DFT results

- monoclinic CrMn2O6 (C2/m): r²SCAN V/N 9.7 Å3/atom
- rhombohedral CrAgLiO4 (R3): r²SCAN+rVV10 V/N 14.1 Å3/atom
- cubic CaO (F-43m): r²SCAN+rVV10 V/N 17.6 Å3/atom; vs lab value: CaO (Fm-3m): volume 13.91 Å³/atom (diffraction)
- B2 AlIr (Pm-3m): GGA-PBEsol V/N 13.4 Å3/atom
- orthorhombic Cd4KP3 (Cmcm): r²SCAN V/N 25.7 Å3/atom; vs lab value: Cd4KP3 (R-3m): volume 24.20 Å³/atom (200 K, diffraction)
- anti-Th3P4-type Pr4As3: r²SCAN V/N 26.9 Å3/atom
- Bi4CdSe7 (P-3m1): vdW-DF3-opt2 V/N 27.7 Å3/atom
- Sc3IrC4 (Immm): r²SCAN V/N 11.6 Å3/atom; vs lab value: Sc3IrC4 (C2/m): volume 11.57 Å³/atom (diffraction)
- hexagonal AgKTe (P-6m2): r²SCAN+rVV10 V/N 31.5 Å3/atom
- cubic BN: GGA-PBE V/N 5.9 Å3/atom; vs lab value: volume 5.91 Å³/atom (diffraction)
- trigonal Al2InN3 (P3m1), under biaxial strain of +1.5% in the (0001) plane: PET-MAD-S 1.6 (machine-learned potential) V/N 12.4 Å3/atom
- rhombohedral CsBS2 (R-3c): r²SCAN V/N 31.2 Å3/atom